r2SCAN+rVV10 predicts that Rb2CuTe2 (space group C2/m) has an electrons per atom (filled shells, Te 5p) of 5.0 and a band centre from the Fermi level (filled shells, Te 5p) of -1.83 eV.
r2SCAN+rVV10 predicts that Hf2S (0001) on TiN (100) has a work of separation of 3.25 J/m², a shortest distance across of 2.22 Å and a contact potential of 1.55 eV.
PBEsol gives ScMg4Se5 (space group I4/mmm, no. 139) a volume of 20.2 Å³ per atom.
HSE06 predicts that Lu(SeO3)F (space group P21/m) has a calculated band gap of 5.28 eV.
PBEsol gives ZnCd2 (space group C2/m, no. 12) (on the lattice of Au2Zn) (remark: without LO-TO splitting) a top optical phonon of 190 cm⁻¹.
r2SCAN+rVV10 gives Au2Sr2Sb (space group Immm, no. 71) an interband ε2 (0.5 eV) of 9.4, an interband ε2 (0.75 eV) of 7.1, an interband ε2 (1 eV) of 9.2, an interband ε2 (1.25 eV) of 11, an interband ε2 (1.5 eV) of 15 and an interband ε2 (2 eV) of 14.
PBEsol predicts that ZnTe (zinc telluride) (+2.25% biaxial strain in the (111) plane) has a lowest optical phonon at the zone centre (negative if imaginary) of 168.6 cm⁻¹, a mean lattice thermal conductivity at 300 K of 15.81 W/(m K), a lattice thermal conductivity across the c axis at 300 K of 15.13 W/(m K), a lattice thermal conductivity along the c axis at 300 K of 17.17 W/(m K) and a mean lattice thermal conductivity at 300 K with a single isotope of each element of 16.43 W/(m K). As measured, unstrained ZnTe (F-43m) has a thermal conductivity of 18 W/(m K) (300 K). As measured, unstrained ZnTe (cubic, F-43m) has a thermal conductivity of 0.18 W/(cm K) (300 K).
PET-OMat-S (machine-learned potential) gives AlCuIrZr (space group F-43m, no. 216) a volume of 15.8 Å³ per atom.
r2SCAN+rVV10 and r2SCAN gives Bi2Sn2S5 (space group P-3m1) an electron Frohlich coupling of 0.800, an electron polaron binding of 19 meV, an electron polaron mass of 0.32 m_e and a mean longitudinal polar phonon of 24 meV.
r2SCAN gives SnLa7 (space group Fm-3m, no. 225) a plasma frequency of 3.19 eV, a rms Fermi velocity of 3.21 ×10⁵ m/s and a resistivity times mean free path of 16.4 ×10⁻¹⁶ Ω m².
HSE06 gives HgF (mercurous fluoride) (space group I4/mmm, no. 139) a calculated least direct gap of 3.64 eV, a calculated band gap with spin-orbit coupling of 2.00 eV and a calculated least direct gap with spin-orbit coupling of 3.69 eV.
r2SCAN predicts that SrSbO2Cl (space group Cmcm) has a field gradient Vzz (Cl) of -0.83 ×10²¹ V/m², a field gradient's asymmetry (Cl) of 0.21, a quadrupole coupling size (Cl) of 1.65 MHz and a highest NQR line (Cl) of 0.829 MHz.